DFT results

ZrVP [P-62m] by PBEsol+DMFT -> electronic specific-heat coefficient γ 15.438 mJ/(mol K²)
LaRhAs [I4$_{1}$md] by r2SCAN meta-GGA -> phonon entropy S$_{ph}$(50 K) 18.6 J/(mol K), phonon entropy S$_{ph}$(100 K) 50.4 J/(mol K), phonon entropy S$_{ph}$(200 K) 94.5 J/(mol K), phonon entropy S$_{ph}$(298 K) 122.7 J/(mol K), phonon entropy S$_{ph}$(600 K) 174.0 J/(mol K), phonon entropy S$_{ph}$(1000 K) 212.1 J/(mol K)
Fe$_{5}$Co$_{2}$ [R-3m] by r²SCAN, quasi-harmonic to first order, at constant pressure, with the electrons' part, if any -> r2SCAN isobaric heat capacity at room temperature 160.3 J/(mol K)
HfTi2SnC [P4/mmm] by r2SCAN meta-GGA -> E$_{hull}$ 92 meV per atom, E$_{coh}$ per atom 5.94 eV/atom, electronic density of states at the Fermi level N(E$_{F}$) 0.38 per eV per atom, bare Sommerfeld coefficient 4.50 mJ/(mol K²), volumetric mass density 8.27 g/cm³, heat of formation with spin-orbit effects included -0.620 eV/atom
amorphous Hf60Al16Zr16Si8 oxide by r²SCAN+rVV10 (remark: a learned potential made the glass) -> vibrational entropy (300 K) 2.21 k_B per atom, phonon zero-point energy 74.0 meV per atom
CoNiCu$_{3}$Al$_{5}$ [P4mm] by PBEsol+DMFT -> electronic specific-heat coefficient γ 11.76 mJ/(mol K²)
AgTlS [Pnma] by PET-OMAD-S (machine-learned potential) -> softest optical mode frequency at q = 0 (negative if unstable) 24.47 1/cm, mean linear thermal expansivity at room temperature 29.88 ppm/°C, macroscopic Grüneisen parameter at room temperature 1.288, C$_{p}$ at room temperature 74.82 J/(mol K), entropy at 298.15 K 152.07 J/(mol K) [observed: standard entropy 136.7 J/(mol K) (298 K, EMF)]
Co-doped Pd$_{2}$In$_{3}$ (Co on 2/8 Pd sites) by r2SCAN meta-GGA (remark: it fails the test of stability) -> volumetric change from elements to compound -8.72 %, ΔH$_{f}$ -0.3919 eV/atom, energy with respect to the most stable combination of other phases 0.0548 eV/atom
Fe$_{2}$Ru$_{9}$Cu [P4/mmm], +1.5% equibiaxial strain in (001) by PBEsol+DMFT -> electronic specific-heat coefficient γ 52.18 mJ/(mol K²)
Sc5Zn2Te [I4/mcm] by r2SCAN meta-GGA -> E$_{hull}$ 23 meV per atom, E$_{coh}$ per atom 3.71 eV/atom, electronic density of states at the Fermi level N(E$_{F}$) 0.59 per eV per atom, bare Sommerfeld coefficient 11.20 mJ/(mol K²), volumetric mass density 4.72 g/cm³, heat of formation with spin-orbit effects included -0.534 eV/atom
Hf$_{6}$NiAs$_{2}$ [P-62m], same cell size and shape as Ti$_{6}$NiAs$_{2}$ by PBEsol+DMFT -> electronic specific-heat coefficient γ 13.995 mJ/(mol K²)
Sc$_{4}$FeIr [P4/mmm] by PBEsol+DMFT -> electronic specific-heat coefficient γ 11.094 mJ/(mol K²)